In the gas phase, arsenic (As) has an electron affinity of 0.80 eV as a free atom.

What is the electron affinity of selenium (Se)? It is 2.02 eV.

The electron affinity of bromine (Br) is 3.36 eV.

The electron affinity of krypton (Kr) is not positive, as its atom forms no stable anion.

What is the electron affinity of rubidium (Rb)? It is 0.49 eV.

The electron affinity of strontium (Sr) is 0.052 eV.